DFT results

orthorhombic SrNb2O4 [Pbcm] by r2SCANh → net spin moment 0.00 μB per atom
C6H11NO [C2/c] by r2SCAN+rVV10 → stiffness coefficient c11 15.4 GPa, stiffness coefficient c12 8.3 GPa, stiffness coefficient c13 8.6 GPa, stiffness coefficient c22 14.6 GPa, stiffness coefficient c23 11.1 GPa, stiffness coefficient c33 19.2 GPa
PbMg(SO4)2 [C2/m] by r2SCAN meta-GGA → effective mass of electrons 1.50 m_0
orthorhombic KTa5O13 [Pbcm] by r2SCAN meta-GGA → effective mass of holes in the a direction 1.5 m_0, m_h* along b 5.3 m_0
orthorhombic TiGe2O6(311) [Pbcn] by r2SCAN meta-GGA → E_surf 1.23 J m-2
orthorhombic beryllium iodide [Pna2_1] by r2SCAN meta-GGA → theoretical minimum vertical gap between the valence and conduction bands 4.69 eV
orthorhombic HfWSi [Pnma], Ga incorporated on the Si sublattice (GaSi), on 1 of 8 sublattice sites by PET-OMAD-S (machine-learned potential) → substitution energy E_sub 1.04 eV
tetragonal Sr2Pd4AlSn3 [P-4m2] by r2SCAN meta-GGA → ε_1 at 633 nm -11, imaginary dielectric function ε_2(633 nm) 13
tetragonal Sr2Mg2SiGe [P4mm], uniaxial [110] strain of -0.75% by DFT (PBEsol) → lowest q = 0 optical phonon frequency ν_opt (minus sign if imaginary) 95.27 cm⁻¹
rhombohedral Au2CuZn4 [R-3m] by r2SCAN meta-GGA → V/N 15.8 Å^3/atom
orthorhombic LaPtZn2Ge [Imm2] by r2SCAN meta-GGA → shortest Zn–Ge bond length 2.49 Å, shortest Pt–Ge bond length 2.53 Å, nearest-neighbour Zn–Zn distance 2.53 Å, shortest La–Ge bond length 3.29 Å
rhombohedral bismuth(III) telluride [R3m] by r2SCAN+rVV10 → 1D u_rms(Bi) at 0 K 0.039 Å, 1D u_rms(Te) at 0 K 0.041 Å
cubic NiThF6 [Fm-3m] by r2SCAN+U shifted to the HSE06 gap → refractive index n (λ → ∞) 1.43, ε_∞ 2.05, refractive index n (λ = 589 nm) 1.44, constringence 72, direct optical absorption onset E_onset at 1 μm⁻¹ 6.99 eV, theoretical absorption onset energy minus bandgap 0.33 eV
rhombohedral LaNiCuGa [R3m], uniaxial [1-100] strain of -3% by MACE-MPA-0 (machine-learned potential) → lowest q = 0 optical phonon frequency ν_opt (minus sign if imaginary) 70.16 cm⁻¹
orthorhombic WTi2IrO8 [Cmm2], uniaxial [001] strain of -1.5% by r2SCAN meta-GGA → theoretical VBM–CBM gap 0.00 eV
monoclinic Ga5Al3 [C2/m] by r2SCAN meta-GGA → plasma energy ħω_p 11.18 eV, root-mean-square Fermi velocity 14.9 ×10⁵ m/s, figure of merit ρ_0λ 6.15 ×10⁻¹⁶ Ω m², lowest free-carrier plasma energy 10.66 eV, plasma frequency along the direction where it is highest 11.54 eV, ρ_0λ along the best axis 5.87 ×10⁻¹⁶ Ω m²
monoclinic Y3PTe2 [C2/m] by r2SCAN+rVV10 → interband ε_2 at 3 eV 4.8, interband ε_2 at 5 eV 9.6
hexagonal Hf6PdSe2 [P-62m] by r2SCAN meta-GGA → EFG V_zz (Se) -4.02 ×10²¹ V/m², EFG asymmetry (Se) 0.00
Mg3BN3 [P63/mmc], Be on B's site, in the growth that favours it most by r2SCAN with HSE06 band edges (remark: further charges may be stable) → E_form (E_F at midgap) 1.29 eV
ZnSnO3 [R32] by HSE06@PBE → theoretical direct gap E_g,dir 3.058 eV [measured: ZnSnO3 (R-3): optical gap 3.7 eV (at an unstated temperature, by optical absorption)]
monoclinic MgSiAsP [Cc], O incorporated on the P sublattice (OP) by r2SCAN with HSE06 band edges → unpaired-spin count for q = +1 0.00, unpaired-spin count for q = 0 1, unpaired-spin count for q = -1 0.00
monoclinic Ba2CaGa2P4 [C2/m], mobile holes (h⁺) by HSE06 with spin–orbit coupling → thermopower S with 1e+18 carriers/cm³ at 300 K 620 μV K⁻¹, thermopower S with 1e+19 carriers/cm³ at 300 K 422 μV K⁻¹, thermopower S with 1e+20 carriers/cm³ at 300 K 230 μV K⁻¹, thermopower S with 1e+21 carriers/cm³ at 300 K 59 μV K⁻¹
amorphous Al60Y40 oxide by r2SCAN+rVV10 (remark: a learned potential made the glass) → mass density (ρ) 4.041 g/cm^3, elastic modulus (E) 121.314 GPa, mean cationic coordination number ⟨CN⟩ 5.254, average bond distance 2.054 Å, E_form -3.489 eV per atom
orthorhombic perovskite-type NaTaO3(120)–Ru(0001) interface by r2SCAN+rVV10 → film–substrate separation 1.50 Å
tetragonal PdCuGa4 [I4/mcm] by r2SCAN meta-GGA → wavelength at the reflectance minimum 460 nm, reflectance at the dip 59 %
monoclinic Li2Al2GeO6 [C2/m] by SevenNet-l3i5 (machine-learned potential) (remark: without LO-TO splitting) → ω_max(Γ) 667 cm⁻¹
Co7Ni [Fm-3m] by WC → density of states within about 0.2 eV of the Fermi energy 1.167 states/eV per atom, spin polarisation in the vicinity of the Fermi level -75.60 %, maximum spin magnetic moment on a single atom 1.689 μ_B
BiMg2VO6 [Cmcm], (010) surface, ending in half a plane of O over BiMg2, from the bulk band edges by HSE06 hybrid DFT → surface electron affinity 1.12 eV
rhombohedral calcium nitride chloride [R-3m], at T = 600 K by r2SCAN meta-GGA → frequency at 50% cumulative lattice thermal conductivity 111 cm⁻¹, frequency at 90% cumulative lattice thermal conductivity 244 cm⁻¹
MoNi [P21/m] by r2SCAN meta-GGA → interband ε_2 at 0.5 eV 73, interband ε_2 at 0.75 eV 64, interband ε_2 at 1 eV 46, interband ε_2 at 1.25 eV 38, interband ε_2 at 1.5 eV 36, interband ε_2 at 2 eV 34
tetragonal Be2SnGeAs4 [I-4], Sb incorporated on the Sn sublattice (SbSn), growth conditions most conducive to defect formation by r2SCAN with HSE06 band edges → formation energy at the VBM for charge state +1 0.13 eV, formation energy at the VBM for charge state 0 1.10 eV
orthorhombic CaAg7Zn5 [Imm2] by r2SCAN meta-GGA → nearest-neighbour Zn–Zn distance 2.59 Å, shortest Ag–Zn bond length 2.66 Å, nearest-neighbour Ag–Ag distance 2.80 Å, shortest Ca–Ag bond length 3.21 Å